Arsenic incorporated on the sulfur sublattice in MgPSeS2 (space group #12) (Δμ at the growth limit of lowest defect ΔH_f) was studied in r²SCAN+rVV10 with HSE06 band edges, where its defect formation enthalpy with the Fermi energy at midgap equals 1.61 eV. CsK3Cd2Sn2 (space group Pm) was studied in r2SCAN meta-GGA, where its hole band mass in a direction inclined at 20° to [001] equals 0.69 m_e, its hole eff. mass (b direction) equals 1.8 m_e and its hole effective mass at 20 degrees from the direction perpendicular to the bc plane equals 5.0 m_e. Within HSE06 hybrid DFT, rhodium incorporated on the magnesium site in non-crystalline O57.14Al28.57Mg14.29 (site-averaged) (remark: this method failed its lab check; a learned potential made the glass) is found to have an effective Hubbard U in charge state +1 of 1.79 eV and an effective Hubbard U in charge state 0 of 1.33 eV. Within r2SCAN meta-GGA, the (100) surface of Pt2MnAl (space group #139) is found to have a surface formation energy of 1.29 J m-2. LiLa2C3O9F (space group #187) was studied in r2SCAN meta-GGA, where its density ρ equals 4.239 g/cm3, its mean nearest-neighbor separation equals 1.540 angstrom, its cell length a equals 5.063 angstrom, its length of lattice vector c equals 8.536 angstrom and its mean distance between the lithium site and the 6 closest atoms equals 2.269 angstrom. Within DFT (PBEsol), VIr5 (space group #65) is found to have a formation enthalpy of -0.32 eV/atom. Within r2SCAN meta-GGA, TaAl3 on 3C-SiC(001) is found to have an interfacial energy of 2.34 J m-2. Within r2SCAN meta-GGA, Gd3Al4CmO12 (space group #6) is found to have an atomic volume of 10.4 Å³ per atom. Cs2AgSc3F12 (space group #166) was studied in r2SCAN meta-GGA, where its CBM effective mass equals 0.74 m_e. Within r²SCAN+U, MnInMoF6 (space group #163) is found to have a manganese site moment of 4.29 μB, a molybdenum site moment of 1.77 μB and a fluorine site moment of 0.05 μB. Electrons in the conduction band of CsCuS4 (space group #19) was studied in r²SCAN+SOC, where its Seebeck coefficient (1e+18 cm⁻³ doping, 300 K) equals -756 uV/K, its Seebeck coefficient (1e+19 cm⁻³ doping, 300 K) equals -557 uV/K, its Seebeck coefficient (1e+20 cm⁻³ doping, 300 K) equals -358 uV/K and its Seebeck coefficient (1e+21 cm⁻³ doping, 300 K) equals -155 uV/K. Within PET-OMat-S (machine-learned potential), Ag4MoTe4 (space group #121) is found to have a K_0 of 33 GPa. Within r2SCAN meta-GGA, AgGeSbO5 (space group #15) (T/K = 300) is found to have a κ_L along a in a single 100 nm grain of 2.5 W m-1 K-1, a phonon thermal conductivity in the b direction inside one 100 nm grain of 2.0 W m-1 K-1 and an intragranular κ_lat along the c axis (grain size 100 nm) of 2.3 W m-1 K-1. lithium hexafluorovanadate(III) (space group #15) was studied in r²SCAN+U, where its atomic volume equals 10.2 Å³ per atom. In experiments on Li3VF6 (C2/c), the volume is 10.46 Å³/atom (diffraction). Within PET-OMat-S (machine-learned potential), Cu2HgSiSTe2Se (space group #8) (shear strain of +3.6% between the [001] and [010] directions) is found to have a lowest zone-center optical phonon frequency (negative if imaginary) of 20.34 cm-1. Within r²SCAN+U, Cd3Mn5Cl16 (space group #8) is found to have a per-atom electron population of the occupied Cd(4d) states of 10, a Cd 4d-band center vs. VBM (occupied states) of -7.16 eV, a per-atom electron population of the occupied Mn(3d) states of 5.2, a Mn 3d-band center vs. VBM (occupied states) of -2.70 eV, a per-atom electron population of the occupied Cl(3p) states of 5.6 and a Cl 3p-band center vs. VBM (occupied states) of -2.22 eV.